First-principles data

GGA-PBEsol run on Sn7Si9 (Cm, monoclinic), Al_Si center (site 3 of 9), 1 in every 27 substituted finished: a-axis length = 7.234 Å, unit-cell parameter b = 4.182 Å, lattice parameter c = 27.66 Å, average of the 4 shortest interatomic distances from the doping site = 2.567 Å, change in average atomic volume = 0.350 %
r²SCAN run on NbSi2 (Cmcm) finished: a-axis length = 3.542 Å, unit-cell parameter b = 14.26 Å, lattice parameter c = 3.568 Å, calculated density = 5.496 g/cm³, average nearest-neighbor distance = 2.516 Å, shortest bond length from Nb to its first coordination sphere = 2.629 Å; vs experiment: NbSi2 (P6222): density = 5.45 g/cm³ (pycnometric, pycnometry)
BLYP run on red bronze KMo3O9 (remark: it relaxed far from the starting structure) finished: a-axis length = 16.105 Å, unit-cell parameter b = 7.714 Å, lattice parameter c = 6.552 Å, lattice angle β = 92.35 degrees
GGA-PBEsol run on Ag3CuS2 (I41/amd, tetragonal) finished: a-axis length = 8.168 Å, lattice parameter c = 12.303 Å; vs experiment: a = 8.648 Å (jalpaite, tetragonal I4_1/amd)
revTPSS run on AgBiP2S6 (P-1, triclinic) (remark: it relaxed far from the starting structure) finished: a-axis length = 6.418 Å, unit-cell parameter b = 7.366 Å, lattice parameter c = 9.798 Å, angle between the b and c axes = 94.88 degrees, lattice angle β = 89.65 degrees, γ = 97.10 degrees; vs experiment: a = 6.383, b = 7.144, c = 9.537 Å (single crystal, 298 K, single-crystal X-ray diffraction, on the paper's own axes)
r²SCAN run on Y2Ir6B (Fm-3m, cubic) finished: a-axis length = 8.203 Å, calculated density = 16.15 g/cm³, average nearest-neighbor distance = 2.295 Å, shortest bond length from B to its first coordination sphere = 2.121 Å, longest B bond length in the first coordination shell = 2.121 Å
r²SCAN run on Ti2In3 (P4/m, tetragonal) finished: a-axis length = 6.764 Å, lattice parameter c = 4.314 Å, calculated density = 7.407 g/cm³, average nearest-neighbor distance = 2.903 Å, shortest nearest-neighbor distance = 2.874 Å
PBE0 run on half-Heusler HoNiSb finished: a-axis length = 6.282 Å; vs experiment: a = 6.262 Å (powder)
HSE06 run on Ga2ScAl3N4P2 (Cm, monoclinic), under biaxial strain of +1% in the (001) plane finished: a-axis length = 17.87 Å, unit-cell parameter b = 3.495 Å, lattice parameter c = 5.581 Å, calculated density = 3.654 g/cm³, average nearest-neighbor distance = 2.008 Å, shortest bond length from Sc to its first coordination sphere = 2.073 Å
PBE+U run on Mn2O3 (Pbca, orthorhombic) finished: a-axis length = 9.622 Å, unit-cell parameter b = 9.629 Å, lattice parameter c = 9.590 Å; vs experiment: a = 9.408, b = 9.449, c = 9.374 Å (2 K, neutron powder diffraction, on the paper's own axes)
GGA-PBE run on TiOCl (Pmmn, orthorhombic) finished: a-axis length = 3.256 Å, unit-cell parameter b = 4.023 Å, lattice parameter c = 8.614 Å; vs experiment: a = 3.786, c = 8.045 Å (orthorhombic undistorted, diffraction, on the paper's own axes)
r²SCAN run on Ba4SrAu2O8 (I4/mmm, tetragonal) finished: a-axis length = 8.554 Å, lattice parameter c = 6.987 Å, calculated density = 7.528 g/cm³, average nearest-neighbor distance = 2.267 Å, average distance from O to the nearest atom = 2.046 Å
r²SCAN run on Ge3N4 (P31c, trigonal) finished: a-axis length = 8.215 Å, lattice parameter c = 5.940 Å, calculated density = 5.242 g/cm³, average nearest-neighbor distance = 1.832 Å, shortest bond length from N to its first coordination sphere = 1.824 Å, longest N bond length in the first coordination shell = 1.849 Å; vs experiment: a = 8.202, c = 5.941 Å (powder), density = 5.25 g/cm³ (α)
GGA-PBEsol run on alpha-cristobalite GeO2, Cd_Ge center, 12.5% Cd-doped finished: a-axis length = 5.011 Å, lattice parameter c = 7.329 Å, average of the 4 shortest interatomic distances from the doping site = 2.076 Å, change in average atomic volume = 2.921 %
r²SCAN run on PdIn (Pm-3m), As substituting for In, 1 in 16 finished: a-axis length = 3.266 Å, average of the 8 shortest interatomic distances from the doping site = 2.843 Å, change in average atomic volume = -0.040 %
r²SCAN run on TiZnGa (P-6m2) finished: a-axis length = 4.200 Å, lattice parameter c = 2.956 Å, calculated density = 6.728 g/cm³, average nearest-neighbor distance = 2.563 Å